First-principles data

NaAgInF6 [P42nm]
functional: r2SCAN
EFG tensor eigenvalue Vzz for In: 6.71 ×10²¹ V/m²
In quadrupolar asymmetry parameter ηQ: 0.74
In NQCC (absolute value): 125 MHz
highest-frequency In NQR line: 19.9 MHz

potassium triiodomercurate(II) (KHgI3) [Pna21]
functional: r²SCAN+rVV10
cell volume per atom: 40.6 Å^3/atom
experiment: volume 46.80 Å³/atom (diffraction)

D019 Fe3Sn, -0.5% uniaxial deformation along [1-100]
functional: r2SCAN
lowest optical phonon frequency at Γ (imaginary shown as negative): 102.5 cm^-1

BaPt2CuGa4 [R-3m]
functional: r2SCAN
formation energy per atom: -0.57 eV/atom

hexagonal FeSn(0001)/hexagonal GaN(10-10) interface
functional: r²SCAN+rVV10 with HSE06 band edges
remark: this method failed a lab check: a barrier's change between two metals on one substrate
barrier height ΦBn: 1.28 eV
barrier height ΦBp: 1.91 eV

Rb3SmCl6 [P21/c]
functional: r²SCAN+rVV10
hole mass 5° off the ab-plane normal: 6.1 mₑ
effective mass of holes in the b direction: 19 mₑ
hole eff. mass (5° from a): 26 mₑ

CuAgBr2Cl2 [C2]
functional: HSE06+D3(BJ)
remark: not the ground state; doubtful: the cell isn't fully relaxed
magnetic moment: 0.23 μB/atom

ZnCd3SSeTe2 [Pm]
functional: PBEsol
density: 5.579 g/cm3
nearest-neighbor distance averaged over all atoms: 2.555 Å
length of lattice vector a: 7.456 Å
b-axis length: 4.345 Å
length of lattice vector c: 7.491 Å
∠(a, c) of the conventional cell: 109.4 degrees